{"formula": "CsSm(SeO3)2", "sg": "C2/c", "xc": "r2SCAN shifted to the HSE06 gap", "long-wavelength index of refraction": 1.82, "high-frequency relative permittivity": 3.31, "index of refraction at 589 nm": 1.85, "long-wavelength Δn": 0.097, "birefringence Δn at 589 nm": 0.104, "Abbe number (νd)": 39}
{"formula": "orthorhombic LiH2At", "sg": "No. 63", "xc": "r2SCAN+rVV10 shifted to the HSE06 gap", "long-wavelength index of refraction": 1.84, "high-frequency relative permittivity": 3.38, "index of refraction at 589 nm": 1.89, "long-wavelength Δn": 0.057, "birefringence Δn at 589 nm": 0.060, "Abbe number (νd)": 24}
{"formula": "monoclinic ZnHCl", "sg": "No. 14", "xc": "r2SCAN+rVV10 shifted to the HSE06 gap", "long-wavelength index of refraction": 1.81, "high-frequency relative permittivity": 3.29, "index of refraction at 589 nm": 1.85, "long-wavelength Δn": 0.026, "birefringence Δn at 589 nm": 0.031, "Abbe number (νd)": 34}
{"formula": "orthorhombic KClO4 (potassium perchlorate)", "sg": "No. 62", "lab value": "refractive index 1.4737 (orthorhombic, anisotropic crystal)", "xc": "r2SCAN shifted to the HSE06 gap", "long-wavelength index of refraction": 1.55, "high-frequency relative permittivity": 2.41, "index of refraction at 589 nm": 1.56, "long-wavelength Δn": 0.008, "birefringence Δn at 589 nm": 0.009, "Abbe number (νd)": 80}
{"formula": "orthorhombic RbNaNiAs2", "sg": "No. 63", "xc": "r2SCAN shifted to the HSE06 gap", "long-wavelength index of refraction": 2.86, "high-frequency relative permittivity": 8.17, "index of refraction at 589 nm": 4.20, "long-wavelength Δn": 0.305, "birefringence Δn at 589 nm": 1.072, "direct absorption onset at α = 1 μm⁻¹ [eV]": 2.02}
{"formula": "monoclinic Na3PuSb2Se6", "sg": "No. 12", "xc": "r2SCAN+rVV10 shifted to the HSE06 gap", "long-wavelength index of refraction": 2.83, "high-frequency relative permittivity": 7.99, "index of refraction at 589 nm": 3.13, "long-wavelength Δn": 0.268, "birefringence Δn at 589 nm": 0.398, "direct absorption onset at α = 1 μm⁻¹ [eV]": 2.32}
{"formula": "orthorhombic CsLiUS3", "sg": "No. 63", "xc": "r2SCAN+rVV10 shifted to the HSE06 gap", "long-wavelength index of refraction": 2.11, "high-frequency relative permittivity": 4.47, "index of refraction at 589 nm": 2.21, "long-wavelength Δn": 0.178, "birefringence Δn at 589 nm": 0.241, "direct absorption onset at α = 1 μm⁻¹ [eV]": 2.84}
{"formula": "orthorhombic C4H6FeO6", "sg": "No. 19", "xc": "r2SCAN+U+rVV10 shifted to the HSE06 gap", "long-wavelength index of refraction": 1.64, "high-frequency relative permittivity": 2.70, "index of refraction at 589 nm": 1.66, "long-wavelength Δn": 0.030, "birefringence Δn at 589 nm": 0.036, "Abbe number (νd)": 41}
{"formula": "orthorhombic K9BiP4S16", "sg": "No. 18", "xc": "r2SCAN+rVV10 shifted to the HSE06 gap", "long-wavelength index of refraction": 2.13, "high-frequency relative permittivity": 4.52, "index of refraction at 589 nm": 2.23, "long-wavelength Δn": 0.076, "birefringence Δn at 589 nm": 0.101, "Abbe number (νd)": 13}
{"formula": "Sc2I3Br", "sg": "C2/m", "xc": "r2SCAN+rVV10 shifted to the HSE06 gap", "long-wavelength index of refraction": 3.36, "high-frequency relative permittivity": 11.3, "index of refraction at 589 nm": 2.24, "long-wavelength Δn": 2.142, "birefringence Δn at 589 nm": 0.995, "direct absorption onset at α = 1 μm⁻¹ [eV]": 0.58}
{"formula": "Cs3RuF7", "sg": "P4/mbm", "xc": "r2SCAN shifted to the HSE06 gap", "long-wavelength index of refraction": 1.56, "high-frequency relative permittivity": 2.45, "index of refraction at 589 nm": 1.58, "long-wavelength Δn": 0.007, "birefringence Δn at 589 nm": 0.007, "direct absorption onset at α = 1 μm⁻¹ [eV]": 6.08}
{"formula": "monoclinic RbLiNpBr5", "sg": "No. 15", "xc": "r2SCAN+rVV10 shifted to the HSE06 gap", "long-wavelength index of refraction": 1.70, "high-frequency relative permittivity": 2.90, "index of refraction at 589 nm": 1.73, "long-wavelength Δn": 0.033, "birefringence Δn at 589 nm": 0.037, "Abbe number (νd)": 36}
{"formula": "triclinic Rb(O2)4F6", "sg": "No. 2", "xc": "r2SCAN+rVV10 shifted to the HSE06 gap", "long-wavelength index of refraction": 1.69, "high-frequency relative permittivity": 2.86, "index of refraction at 589 nm": 1.75, "long-wavelength Δn": 0.297, "birefringence Δn at 589 nm": 0.348, "Abbe number (νd)": 14}
{"formula": "In(TeO3)Cl", "sg": "P21/c", "xc": "r2SCAN+rVV10 shifted to the HSE06 gap", "long-wavelength index of refraction": 2.02, "high-frequency relative permittivity": 4.07, "index of refraction at 589 nm": 2.07, "long-wavelength Δn": 0.158, "birefringence Δn at 589 nm": 0.171, "Abbe number (νd)": 28}
{"formula": "monoclinic SrRh(PO4)2", "sg": "No. 12", "xc": "r2SCAN shifted to the HSE06 gap", "long-wavelength index of refraction": 2.08, "high-frequency relative permittivity": 4.31, "index of refraction at 589 nm": 2.48, "long-wavelength Δn": 0.388, "birefringence Δn at 589 nm": 1.142, "direct absorption onset at α = 1 μm⁻¹ [eV]": 1.58}
{"formula": "monoclinic CaAg2PdF6", "sg": "No. 12", "xc": "r2SCAN shifted to the HSE06 gap", "long-wavelength index of refraction": 1.74, "high-frequency relative permittivity": 3.02, "index of refraction at 589 nm": 1.78, "long-wavelength Δn": 0.064, "birefringence Δn at 589 nm": 0.080, "Abbe number (νd)": 22}
{"formula": "trigonal MgMnSnF6", "sg": "No. 149", "xc": "r2SCAN+U shifted to the HSE06 gap", "long-wavelength index of refraction": 1.61, "high-frequency relative permittivity": 2.59, "index of refraction at 589 nm": 1.64, "long-wavelength Δn": 0.003, "birefringence Δn at 589 nm": 0.003, "Abbe number (νd)": 32}
{"formula": "LuF3", "sg": "P-3m1", "lab value": "LuF3 (Pnma): refractive index 1.525 (at 589 nm), electronic permittivity 2.453 (along c, 295 K, polarized infrared reflectance)", "xc": "r2SCAN shifted to the HSE06 gap", "long-wavelength index of refraction": 1.51, "high-frequency relative permittivity": 2.28, "index of refraction at 589 nm": 1.52, "long-wavelength Δn": 0.009, "birefringence Δn at 589 nm": 0.009, "Abbe number (νd)": 110}
{"formula": "monoclinic BiGa2AlO6", "sg": "No. 15", "xc": "r2SCAN shifted to the HSE06 gap + SOC", "long-wavelength index of refraction": 1.96, "high-frequency relative permittivity": 3.82, "index of refraction at 589 nm": 2.01, "long-wavelength Δn": 0.089, "birefringence Δn at 589 nm": 0.096, "Abbe number (νd)": 22}
{"formula": "orthorhombic AcVO3", "sg": "No. 74", "xc": "r2SCAN+U shifted to the HSE06 gap", "long-wavelength index of refraction": 2.27, "high-frequency relative permittivity": 5.13, "index of refraction at 589 nm": 2.42, "long-wavelength Δn": 0.199, "birefringence Δn at 589 nm": 0.368, "direct absorption onset at α = 1 μm⁻¹ [eV]": 2.70}
{"formula": "CsRb2AgS2", "sg": "Pnnm", "xc": "r2SCAN+rVV10 shifted to the HSE06 gap", "long-wavelength index of refraction": 1.95, "high-frequency relative permittivity": 3.81, "index of refraction at 589 nm": 2.04, "long-wavelength Δn": 0.151, "birefringence Δn at 589 nm": 0.185, "Abbe number (νd)": 15}
{"formula": "orthorhombic TlBaBr3", "sg": "No. 63", "xc": "r2SCAN+rVV10 shifted to the HSE06 gap", "long-wavelength index of refraction": 1.91, "high-frequency relative permittivity": 3.64, "index of refraction at 589 nm": 1.96, "long-wavelength Δn": 0.060, "birefringence Δn at 589 nm": 0.067, "Abbe number (νd)": 23}
{"formula": "orthorhombic Sr2ZnNpS5", "sg": "No. 36", "xc": "r2SCAN shifted to the HSE06 gap", "long-wavelength index of refraction": 2.30, "high-frequency relative permittivity": 5.27, "index of refraction at 589 nm": 2.42, "long-wavelength Δn": 0.097, "birefringence Δn at 589 nm": 0.134, "direct absorption onset at α = 1 μm⁻¹ [eV]": 2.63}
{"formula": "monoclinic CoTeO4", "sg": "No. 14", "xc": "r2SCAN+U shifted to the HSE06 gap", "long-wavelength index of refraction": 2.11, "high-frequency relative permittivity": 4.46, "index of refraction at 589 nm": 2.21, "long-wavelength Δn": 0.121, "birefringence Δn at 589 nm": 0.123, "direct absorption onset at α = 1 μm⁻¹ [eV]": 2.75}